DFT results

orthorhombic Sr3As4 in Fdd2 by r²SCAN+rVV10 → 44 component of the elastic stiffness tensor in Voigt notation 26.4 GPa, 55 component of the elastic stiffness tensor in Voigt notation 21.9 GPa, 66 component of the elastic stiffness tensor in Voigt notation 29.7 GPa
cubic MoAl in Fd-3m by DFT-r2SCAN → free-carrier plasma frequency 3.48 eV, r.m.s. Fermi speed 5.43 ×10⁵ m/s, λ × ρ_0 23.5 ×10⁻¹⁶ Ω m²
monoclinic Ag2HgIBr3 in Cm by DFT-HSE06 → calculated smallest direct gap 1.84 eV, calculated band gap with SOC 1.73 eV, calculated direct gap E_g,dir with spin-orbit coupling included 1.73 eV
monoclinic InAsS in P2_1/m, holes in the valence band by r²SCAN + SOC (remark: The undoped crystal's own electrons and holes change the coefficient by 10 μV/K or more up to 10²⁰ per cm³ at 300 K, up to 10²⁰ at 600 K and up to 10²⁰ at 900 K, and the second set's often at heavier doping and lower temperature too. Those values, of which some even have their sign reversed, hang on the overlap, and on giving electrons and holes the same relaxation time. r2SCAN can close a real gap. HSE06 gives these bands no gap) → peak relaxation-time-normalized power factor at 300 K 3.0 ×10¹⁰ W/(m K² s), peak relaxation-time-normalized power factor at 600 K 9.3 ×10¹⁰ W/(m K² s), peak relaxation-time-normalized power factor at 900 K 17 ×10¹⁰ W/(m K² s)
trigonal Pt5Se9Te in P3m1, neutral selenium-site vacancy (site 6 of 9), supercell of 60 atoms by r²SCAN+D3(BJ) → mean outward relaxation of the nearest neighbours around the defect 0.062 Å, maximum change in position of a host atom 0.150 Å
hexagonal Rh3GaB in P6_3/mmc by DFT-r2SCAN → ħω_p (intraband, unscreened) 4.22 eV, smallest principal value of unscreened ħω_p 4.01 eV, lowest plasmon energy ħω_pl 16.64 eV, localised surface plasmon Q factor (−ε_1/ε_2) for 633 nm light 0.18, solar absorptance of an opaque sample 40 %, daylight transmission at 10 nm thickness 21 %
triclinic Ge4SeS3 in P-1, sulfur-site vacancy, 2i, frac. coords. 0.3 0.81 0.85, growth conditions minimizing the defect's E_form by r²SCAN+rVV10 with HSE06 band edges (remark: further charges may be stable) → defect formation energy E^f for a mid-gap Fermi level 1.79 eV
orthorhombic Li3Ti3Ta5Ir8Si8(011) surface in Amm2 by DFT-r2SCAN (remark: may be polar) → E_surf 2.39 J/m^2
hexagonal BaIr3Ga2 in P6/mmm, 193Ir Mössbauer effect by DFT-r2SCAN → iridium isomer shift referenced to metallic iridium -0.26 mm/s
SrCu2(BO3)2 in I-42m by DFT-r2SCAN → r.m.s. amplitude of thermal vibration of O along the c-axis at T = 298 K 0.178 Å, root mean square atomic displacement (O, ⊥ c, 298 K) 0.076 Å
trigonal BaMoSbO6 in P312 by r²SCAN+U and HSE06 → maximum TSM electromechanical coupling k² 0.0 %, thin-film piezo coefficient e31f (max.) 0.09 C/m2, maximum energy harvesting figure of merit 0.07 GPa
post-aragonite strontium carbonate in Pmmn by DFT-r2SCAN → average QTAIM atomic volume of Sr 16.3 Å³, average QTAIM atomic volume of C 2.9 Å³, average QTAIM atomic volume of O 13.0 Å³
NiSeS in P213 by DFT-r2SCAN → distance to the convex hull 18 meV atom⁻¹, cohesive energy 3.74 eV/atom, ρ 5.59 g/cc
TiAlN2(001) (P4/mmm) [rock salt (100)] grown on BaTiO3(100) (Amm2) by r²SCAN+rVV10 (remark: this method failed a lab check: work of separation) → work per unit area to separate the interface into two free surfaces 4.13 J/m^2
3R β-copper(I) thiocyanate in R3m, fluorine replacing sulfur, host decomposition products as atomic reservoirs by r²SCAN with HSE06 band edges (remark: further charges may be stable) → defect formation energy at the valence band maximum (q = 0) 0.68 eV, defect formation energy at the valence band maximum (q = -1) 1.74 eV
full-Heusler NbFe2Al in Fm-3m, (110) biaxial strain, ε = -1% by DFT-r2SCAN → calculated E_g^dir 0.484 eV
Cs3Tl2NpCl9 in P-3m1 by r²SCAN+U → Np 5f orbital occupancy per atom 3.8, DOS-weighted average of E − E_VBM over occupied Np 5f states -2.06 eV, Cl 3p orbital occupancy per atom 5.5, DOS-weighted average of E − E_VBM over occupied Cl 3p states -2.67 eV
B31 rhodium germanide(001) surface, Ge termination above Rh by DFT-r2SCAN → half the trace of the surface stress tensor (tensile positive) -0.6 N/m
Co5RhO8 in R-3m, at 600 K by r²SCAN+U → median phonon mean free path for heat conduction 77 nm, median velocity of the phonons responsible for heat conduction 3.8 km/s, median τ_ph (heat carriers) 17 ps
SrZn, (001) film, about 12 Å thick, with Si for the outermost Zn by DFT-HSE06 (remark: doubtful: the cells may differ in a second way, such as a distortion that only some of them made, so their differences needn't come from the stated change) → electron work function 2.33 eV
tetragonal Co2ZnGe(110) surface in P4/mmm, 8.0 Å thick film by DFT-r2SCAN → electron work function 4.83 eV
1L-WSe2/1L-GeH by r²SCAN+rVV10 → interlayer binding energy 10.00 meV/Å^2, vdW gap width 2.711 Å, interface dipole -0.006 eV
K2NiF4-type dicalcium silicate in I4/mmm, zirconium replacing calcium, 1 in every 10 substituted by DFT-HSE06 → lattice parameter a 3.543 Å, length of lattice vector c 11.75 Å, average nearest-neighbor distance at the 9-coordinate dopant site 2.490 Å, relative variation of the volume per atom -0.306 %
monoclinic lanthanum lutetium oxide in P2/c by HISS → calculated E_g^dir 6.104 eV [expt.: LaLuO3 (Pnma): optical gap 5.6 eV (at an unstated temperature, on a single crystal)]
rhombohedral Sr3CaAl8 in R3m by DFT-r2SCAN → reflectance dip wavelength 520 nm, reflectance at the dip 51 %
orthorhombic BiCuSe2 in Pnma by r²SCAN and r²SCAN+rVV10 → low-frequency dielectric constant 29.3
tetragonal MnNi2Al5 in I4/mmm by r²SCAN + SOC → spin-only magnetisation 0.29 T
hexagonal MgPt2Si(10-10) surface in P6_3/mmc by DFT-r2SCAN → E_surf 1.48 J/m^2
stannite Cu2CdSnTe4, -0.8% uniaxial strain parallel to [001] by r²SCAN+rVV10 → atomic volume 29.7 Å^3/atom
trigonal La2Ag2SnSi in P3m1 by DFT-HSE06 → calculated E_g 0.00 eV
triclinic C20H13ClO2S in P-1 by r²SCAN+rVV10 → conduction-band effective mass at 17° from [10−1] 2.8 m_0, electron effective mass at 13° from the b axis 11 m_0, conduction-band effective mass at 13° from [1−11] 18 m_0
sphalerite-type cadmium selenide by DFT-r2SCAN → m_h* (Fröhlich model) 0.66 m_0, m_e* (Fröhlich model) 0.095 m_0